{"formula": "MnFe2HfO6", "sg": "R3", "xc": "r²SCAN+U", "largest atomic moment [μB]": 4.16, "magnetisation [T]": 0.53, "lead of parallel spins over the best other order [meV per magnetic atom]": -158.1}
{"formula": "InAlSe3", "sg": "Cmc2_1, #36", "xc": "HSE06+D3", "formation energy [eV/atom]": -0.80}
{"formula": "hexagonal lanthanum oxysulfide", "case": "under biaxial strain of +3% in the (0001) plane", "xc": "DFT (PBEsol)", "strain normal to the (0001) plane [%]": -2.632}
{"formula": "scandium oxyiodide", "sg": "Pmmn, #59", "xc": "r²SCAN, averaged at 300 K", "mean hole mass [mₑ]": 0.91}
{"formula": "Os2B3", "sg": "P6_3/mmc, #194", "case": "H interstitial (H_i)", "xc": "DFT (r2SCAN)", "binding energy of one added H atom [eV]": -1.85, "volume that one added H atom takes up [Å³]": 3.8, "change of the cell's net moment with one H atom added [μB]": 0.00}
{"formula": "Li2IrF", "sg": "P6_3/mmc, #194", "xc": "DFT (r2SCAN)", "least plasma energy over polarisations [eV]": 0.13, "share of sunlight that a flat surface absorbs [%]": 50, "plasmonic quality −ε1/ε2 at 633 nm": 0.00, "reflectance at 633 nm [%]": 35, "contrast of the reflectance between polarisations at 633 nm [points]": 24}
{"formula": "zinc-blende cadmium telluride", "xc": "DD-r²SCANH with spin-orbit coupling", "theoretical band gap [eV]": 1.64, "measured": "band gap = 1.56 eV (zincblende, 300 K)"}
{"formula": "barium tetraphosphate", "sg": "P-1, #2", "xc": "DFT (PBE)", "net magnetic moment [μB/atom]": 0.00}
{"formula": "MgH(BH4)", "sg": "I2_12_12_1, #24", "xc": "DFT (r2SCAN)", "formation energy [eV/atom]": -0.23}
{"formula": "BaPtP", "sg": "P-6m2", "xc": "DFT (PBEsol)", "phonon-limited resistivity at 300 K along the best direction [μΩ cm]": 32.21, "ratio of the highest to the lowest resistivity by direction": 18.60, "phonon-limited resistivity at 77 K by Ziman's formula [μΩ cm]": 9.13, "rise of the phonon-limited resistivity with temperature at 300 K [% per K]": 0.35, "Drude lifetime of the electrons at 300 K [fs]": 5.0, "plasma energy in PBEsol [eV]": 4.58}
{"formula": "Ba5Zr5Ge2S19", "sg": "P21", "xc": "hybrid DFT (HSE06)", "theoretical band gap [eV]": 1.86}
{"formula": "HoBiSe", "sg": "P4/nmm, #129", "xc": "DFT (r2SCAN)", "density [g/cm³]": 9.39, "energy above competing phases [meV/atom]": 106, "states at Fermi level [per eV per atom]": 0.07}
{"formula": "Heusler TiNi2Ga", "xc": "DFT (PBEsol)", "bulk modulus [GPa]": 186}
{"formula": "CSi3", "sg": "P-4m2, #115", "xc": "DFT (PBEsol)", "density of states within about 0.2 eV of the Fermi level [states/eV per atom]": 0.152}
{"formula": "ferroelectric orthorhombic hafnium oxide", "case": "biaxially strained by -3.6% in the (001) plane, cell otherwise fixed", "xc": "HSE06@PBE", "theoretical band gap [eV]": 6.27, "measured": "unstrained HfO2 (monoclinic, P21/c): band gap = 5.31 eV (powder, 300 K, diffuse reflectance)"}
{"formula": "KFe2S3", "sg": "Cmcm", "xc": "hybrid DFT (HSE06)", "theoretical band gap [eV]": 2.38}
{"formula": "MgZn2S3", "sg": "I-4m2, #119", "xc": "PBE0@PBE", "theoretical smallest direct gap [eV]": 4.382}
{"formula": "Fe2IrO6", "sg": "P4_2/mnm, #136", "xc": "DFT (r2SCAN)", "density [g/cm³]": 7.28, "cohesive energy [eV/atom]": 4.97, "states at Fermi level [per eV per atom]": 0.29}
{"formula": "KLaTc2O6", "sg": "P4/mmm, #123", "xc": "DFT (r2SCAN)", "volume [Å³/atom]": 12.4}
{"formula": "tungsten trioxide", "sg": "Cmcm, #63", "xc": "DFT (r2SCAN)", "density [g/cm³]": 7.43, "energy above competing phases [meV/atom]": 82, "cohesive energy [eV/atom]": 6.33, "measured": "WO3 (P21/c): density = 7.16 g/cm³, cohesive energy = 2439.8 kJ/mol (atomisation enthalpy at 298 K)"}
{"formula": "SiGe", "sg": "P-6m2, #187", "case": "biaxially strained by +3.6% in the (0001) plane, cell otherwise fixed", "xc": "DFT (PBE)", "energy relative to the unstrained cell [meV/atom]": 31.73, "mean in-plane stress, positive in tension [GPa]": 5.788}
{"formula": "Th2SeS2", "sg": "C2/m, #12", "xc": "DFT (r2SCAN)", "net magnetic moment [μB/atom]": 0.00}
{"formula": "rubidium aluminate", "sg": "I-42d, #122", "xc": "DFT (r2SCAN)", "density [g/cm³]": 3.88, "energy above competing phases [meV/atom]": -160, "cohesive energy [eV/atom]": 5.29}
{"formula": "Sr2ZrSnO6", "sg": "P2_1/c, #14", "xc": "DD-r²SCANH with spin-orbit coupling", "theoretical band gap [eV]": 7.14}
{"formula": "α-Ti", "sg": "P63/mmc", "xc": "DFT (r2SCAN)", "lowest optical phonon at the zone centre (negative if imaginary) [cm⁻¹]": 147.1}
{"formula": "TlHF2", "sg": "I4/mcm, #140", "xc": "DFT (r2SCAN)", "volume [Å³/atom]": 15.3}
{"formula": "BaTaNbO6", "sg": "P-31m", "xc": "DFT (PBE)", "net magnetic moment [μB/atom]": 0.00}
{"formula": "MgNi3B2", "sg": "P6222", "xc": "a learned potential, quasi-harmonic to first order, on a structure that the potential relaxed and DFT didn't", "thermal expansion along c at 300 K by a learned potential [10⁻⁶/K]": 8.3}
{"formula": "Ca4PrPd2Cd3", "sg": "P4/mmm, #123", "xc": "DFT (r2SCAN)", "density [g/cm³]": 5.57, "energy above competing phases [meV/atom]": 57, "states at Fermi level [per eV per atom]": 0.64}
{"formula": "Mn2OF3", "sg": "Imma, #74", "xc": "spin-polarised G0W0@HSE06 (with PBE+U's spin-orbit coupling added)", "splitting of the conduction edge between the spins by G0W0 from HSE06 with spin-orbit coupling [eV]": 2.39, "band gap by G0W0 from HSE06 with spin-orbit coupling [eV]": 2.38, "margin from the conduction edge up to the lowest empty d level by G0W0 from HSE06 with spin-orbit coupling [eV]": 0.00}
{"formula": "B2 PdCu", "sg": "Pm-3m", "case": "+3% biaxial strain in the (110) plane", "xc": "MEAM (force field)", "volume [Å³/atom]": 13.1, "measured": "unstrained PdCu (Pm-3m): volume = 13.34 Å³/atom (diffraction)"}
{"formula": "K2Co2HCl5", "sg": "Pmm2, #25", "xc": "r²SCAN+U+rVV10", "density [g/cm³]": 3.03, "energy above competing phases [meV/atom]": 97}